Calculated properties

| Compound | Space group | System | Method | Remark | Result | measured |
|---|---|---|---|---|---|---|
| BiF3 | Pnma | electrons | r2SCAN + SOC | - | Seebeck coefficient at 300 K (doping 1e+18 per cm³) -701 μV/K; Seebeck coefficient at 300 K (doping 1e+19 per cm³) -503 μV/K; Seebeck coefficient at 300 K (doping 1e+20 per cm³) -306 μV/K; Seebeck coefficient at 300 K (doping 1e+21 per cm³) -127 μV/K | - |
| GeLi4Pd4 | I4/mmm | - | HSE | - | lowest optical phonon at the zone centre (negative if imaginary) 85.96 cm⁻¹ | - |
| β-gallium sesquioxide | C2/m | - | r²SCAN | - | lattice constant a 12.28 Å; lattice constant b 3.048 Å; lattice constant c 5.827 Å; density 5.877 g/cm³; mean distance to the nearest neighbour 1.868 Å; β of the conventional cell 103.8 ° | a = 12.214, b = 3.037, c = 5.798 Å (beta (monoclinic), on the paper's own axes), density 5.863 g/cm³ (β) |
| GeAs4STe6 | P-3m1 | - | r2SCAN+rVV10 | - | lowest optical phonon at the zone centre (negative if imaginary) -43.62 cm⁻¹ | - |
| KBeP3O9 | P212121 | - | r²SCAN | - | rms displacement at 298 K (P, a) 0.081 Å; rms displacement at 298 K (P, b) 0.087 Å; rms displacement at 298 K (P, c) 0.092 Å; rms displacement at 298 K (O, a) 0.114 Å; rms displacement at 298 K (O, b) 0.113 Å; rms displacement at 298 K (O, c) 0.121 Å | - |
| B2Ta3 | P4/mbm | hole transport | r2SCAN + SOC | The undoped crystal's own electrons and holes change the coefficient by 10 μV/K or more up to 10²¹ per cm³ at 300 K, up to 10²¹ at 600 K and up to 10²¹ at 900 K, and the second set's often at heavier doping and lower temperature too. Those values hang on the overlap, and on giving electrons and holes the same relaxation time. r2SCAN can close a real gap | highest power factor over relaxation time (300 K) 0.92 ×10¹⁰ W/(m K² s); highest power factor over relaxation time (600 K) 4.5 ×10¹⁰ W/(m K² s); highest power factor over relaxation time (900 K) 9.2 ×10¹⁰ W/(m K² s) | - |
| IrY3Zn3 | C2/m | - | r²SCAN | - | electrons per atom (filled shells, Y 4d) 2.3; band centre from the Fermi level (filled shells, Y 4d) -1.90 eV; electrons per atom (filled shells, Ir 5d) 8.3; band centre from the Fermi level (filled shells, Ir 5d) -2.58 eV; electrons per atom (filled shells, Zn 3d) 9.9; band centre from the Fermi level (filled shells, Zn 3d) -7.27 eV | - |
| Br6ClSV3 | Cm | - | HSE | - | sizes of the largest moments within atomic spheres (V) 1.82 μB | - |
| Li4CoGeO6 | C2 | - | r2SCAN+U | - | volume 8.2 Å³/atom | - |
| ordered Sr0.5Ca0.5O(10-17) slab | R-3m | top layer a half layer of Ca, then O, from the bulk band edges | r²SCAN | - | surface electron affinity -0.25 eV | - |
| O7TaY3 | C2221 | - | r²SCAN | - | hole mass (along a) 1.1 m_e; hole mass (along b) 3.1 m_e; hole mass (along c) 3.2 m_e | - |
| BaPbF6 | R-3m | - | r²SCAN | - | formation energy -2.95 eV/atom | - |